{"formula": "hexagonal FLaSe", "sg": "P6_3/mmc", "xc": "DFT (r2SCAN)", "net spin moment [μB per atom]": 0.00}
{"formula": "trigonal InSbTe", "sg": "P3m1", "xc": "DFT (PBE)", "formation energy from the elements [eV atom⁻¹]": -0.01}
{"formula": "tetragonal La4Lu", "sg": "I4/m", "xc": "DFT (r2SCAN)", "formation energy from the elements [eV atom⁻¹]": 0.03}
{"formula": "tetragonal Co2NiP", "sg": "I-4", "xc": "DFT (r2SCAN)", "formation energy from the elements [eV atom⁻¹]": -0.30}
{"formula": "tetragonal BiTeTh", "sg": "P4/nmm", "xc": "DFT (r2SCAN)", "cell volume per atom [Å³/atom]": 31.6}
{"formula": "Ge2NaO6Sc pyroxene", "xc": "NEVPT2", "vertical excitation energy to the ⁴T2 state of Cr(III) [eV]": 1.87, "E(⁴T_1(F)) of Cr³⁺ [eV]": 2.85}
{"formula": "monoclinic ordered Ta0.5Nb0.5S4", "sg": "Cc", "xc": "DFT (r2SCAN)", "volumetric mass density [g/cm3]": 3.62, "signed distance to the hull of all other phases (positive above) [meV per atom]": 23, "atomization energy per atom [eV atom⁻¹]": 4.54}
{"formula": "rhombohedral F6PtZn", "sg": "R-3", "xc": "r²SCAN, with polar phonons by Feynman's polaron", "phonon-renormalised electron mass (Fröhlich polaron) [m₀]": 7.778}
{"formula": "B2 RuSc", "sg": "Pm-3m", "case": "biaxially strained by -0.75% in the (001) plane", "xc": "PW91", "calculated band gap [eV]": 0.00}
{"formula": "orthorhombic EuO3Si", "sg": "Cmc2_1", "xc": "DFT (r2SCAN)", "remark": "the magnetic order is undecided", "net spin moment [μB per atom]": 1.40}
{"formula": "hexagonal AgGa2Ti", "sg": "P-6m2", "xc": "DFT (LDA)", "calculated band gap [eV]": 0.00}
{"formula": "HgIn2S4", "sg": "Fd-3m", "xc": "hybrid DFT (HSE06)", "cell volume per atom [Å³/atom]": 23.3, "experimental value": "volume = 22.57 Å³/atom (diffraction)"}